Simulation summary

At the DFT (r2SCAN) level, MoZnGa2 (I4/mmm) shows a volume-normalized absorption cross section of a small nanosphere in water (400–700 nm) of 5.2 μm²/μm³ and a volume-normalized absorption cross section of a small nanosphere in water (700–1350 nm) of 1.9 μm²/μm³.

At the r2SCAN with HSE06 band edges level, a V_Ca center in CaAl₄S₇ (Pmn2₁) (at the allowed chemical potentials that minimize its formation energy) (remark: further charges may be stable) shows an E_f(q = -2, E_F = E_VBM) of 4.59 eV.

According to DFT (r2SCAN), SrNp₂N₄ (Cmcm) has a magnitude of the Np spin magnetic moment with spin-orbit coupling of 1.67 Bohr magnetons.

At the PET-OMat-S (machine-learned potential) level, In₄NP₃ (Cm) shows an average volume per atom of 23.5 Å³ per atom.

In experiments on Nd2Zn3Ge6 (Cmcm), the volume is 19.53 Å³/atom (293 K, diffraction). At the DFT (r2SCAN) level, Nd₂Zn₃Ge₆ (Cmcm) shows an average volume per atom of 19.7 Å³ per atom.

At the r2SCAN+U level, La₂NiTiO₆ (P2₁/c) shows a single-crystal elastic constant C46 of 0.6 GPa.

At the DFT (r2SCAN) level, BiRhSbO6 (P-31c) shows a magnitude of the Rh spin magnetic moment with spin-orbit coupling of 0.34 Bohr magnetons and a total spin moment M_spin with spin–orbit coupling (SOC) of 0.76 μB per formula unit.

According to r2SCAN+U+rVV10, (NH₄)₃KCu₂Cl₈·4H₂O (P4̄) has a 3p orbital population per K atom (occupied states) of 6.0, a potassium 3p band centre (filled states only, valence band top at zero) of -11.70 eV, a 3d orbital population per Cu atom (occupied states) of 9.2, a copper 3d band centre (filled states only, valence band top at zero) of -3.37 eV, a 2p orbital population per O atom (occupied states) of 5.1 and an oxygen 2p band centre (filled states only, valence band top at zero) of -4.84 eV.

According to DFT (r2SCAN), Sc₃PdIn₃Ge₂ (P6̄2m) has a R at λ = 450 nm of 52 %, a R at λ = 550 nm of 49 %, a R at λ = 633 nm of 52 % and a R at λ = 650 nm of 53 %.

According to DFT (r2SCAN), Pd₅ZnSb (P4/mmm) has a palladium 4d density of states at the Fermi energy per eV per palladium atom of 0.22, a zinc 3d density of states at the Fermi energy per eV per zinc atom of 0.012, an antimony 5s density of states at the Fermi energy per eV per antimony atom of 0.042 and an antimony 5p density of states at the Fermi energy per eV per antimony atom of 0.43.

At the DFT (r2SCAN) level, PbYCuS₃ (Pnma) (300 K) shows a phonon frequency below which 50% of the heat is carried for a grain size of 100 nm of 90 1/cm and a phonon frequency below which 90% of the heat is carried for a grain size of 100 nm of 158 1/cm.

At the DFT (r2SCAN) level, CsRb₂InBr₄ (P2/m) (under uniaxial strain of +3.6% in the [010] direction) shows an average volume per atom of 42.4 Å³ per atom.

According to DFT (r2SCAN), SrV₂O₆ (Pnma) has an electron band mass of 10.00 m_0.

According to sX-LDA, the (100) surface of CsBr2 (I4/mmm) (12.2 Å film) has a theoretical minimum direct band gap of 2.224 eV.

At the r2SCAN+rVV10 level, Ag₂HgSiTe₄ (I4̄2m) shows a shear modulus of 13.8 GPa, a modulus of elasticity of 37.7 GPa, a negative ratio of transverse to axial strain of 0.37, a crystallographic density D_x of 6.40 g/cm³, a bulk modulus (K) of 47.8 GPa and a universal elastic anisotropy (A_U) of 0.87.

At the HSE06+BSE level, Li₃SeO₄F (P4̄3m) shows a binding energy of the lowest zero-momentum exciton of 2.164 eV, an optical gap (lowest bright exciton) of 5.424 eV and a refractive index at 589 nm including excitonic effects of 1.741.

According to r2SCAN+rVV10, Sr₄SeS₃ (Pm3̄m) has an E_above_hull of 11 meV/atom, a cohesive energy per atom of 4.92 eV per atom and a crystallographic density D_x of 3.89 g/cm³.

At the r2SCAN+D3(BJ) level, C2N2Te3 (Pnma) (+1.2% biaxial strain in the (100) plane) shows an average volume per atom of 25.9 Å³ per atom.

According to r2SCAN+U, Ca₂YMoO₆ (C2/m) has a spacing between the uppermost valence band and the next one of like spin of 1.61 eV.

At the r2SCAN+D3(BJ) level, HfZrMoSe₆ (R3) shows an average volume per atom of 23.9 Å³ per atom.

At the DFT (r2SCAN) level, CsAcGeO₄ (P2₁/m) shows a ⟨V_Bader⟩(Cs) of 37.6 Å^3, a ⟨V_Bader⟩(Ac) of 22.6 Å^3, a ⟨V_Bader⟩(Ge) of 8.1 Å^3 and a ⟨V_Bader⟩(O) of 17.9 Å^3.

According to DFT (r2SCAN), a Ti₃Ir/a-Al₂O₃ gate stack (remark: a learned potential made the glass) has a work function of the metal surface exposed by separating the interface of 3.52 eV and a work of separation W_sep without relaxation of 3.48 J/m².

At the DFT (r2SCAN) level, Y₂Ni₁₂P₇ (P3̄) shows an average volume per atom of 12.3 Å³ per atom.

At the DFT (r2SCAN) level, Ca₂Ni₄GeSb₃ (P4̄m2) shows a product of resistivity and electron mean free path along the least favourable axis of 19.3 ×10⁻¹⁶ Ω m².

According to r2SCAN+D3(BJ), the (101̄0) surface plane of Sc₄RhPd₂Ag (R3̄m) (6.7 Å thick film) has a workfunction of 3.36 eV.

According to HSE06+SOC, holes in the valence band of ZnPd₂PtO₆ (Cmmm) has a maximum power factor divided by relaxation time at 300 K with a Seebeck coefficient magnitude of at least 100 μV/K of 21 ×10¹⁰ W/(m K² s).

According to r2SCAN+rVV10 with HSE06 band edges, Te vacancy in Zn4Te3Se (P-43m) (in the growth that favours it most) has an energy of defect formation with the Fermi level at the gap centre of 2.42 eV.

According to r2SCAN+SOC, InCrO₄ (Cmcm) has a Cr orbital magnetic moment (spin quantization axis along b) of -0.003 Bohr magnetons and a μ_orb of Cr (spins ∥ a) of -0.018 Bohr magnetons.

At the DFT (r2SCAN) level, FeNi₄Zn (C2/m) shows a net magnetic moment μ of 0.82 μB per atom.

At the DFT (r2SCAN) level, NbSiAs (P4/nmm) shows a nearest-neighbour Si–Si distance of 2.48 Å, a nearest-neighbour bond length d(Nb–Si) of 2.67 Å and a nearest-neighbour bond length d(Nb–As) of 2.69 Å.

According to r2SCAN+U, CdUMoO6 (P42nm) has a m_h (∥ ab) of 4.1 m_0 and a m*_h,∥c of 1.1 m_0.

According to r2SCAN+SOC, electron transport in AlF₃ (Im3̄) has a maximum PF/τ at 300 K of 3.1 ×10¹⁰ W/(m K² s), a maximum PF/τ at 600 K of 8.7 ×10¹⁰ W/(m K² s) and a maximum PF/τ at 900 K of 16 ×10¹⁰ W/(m K² s).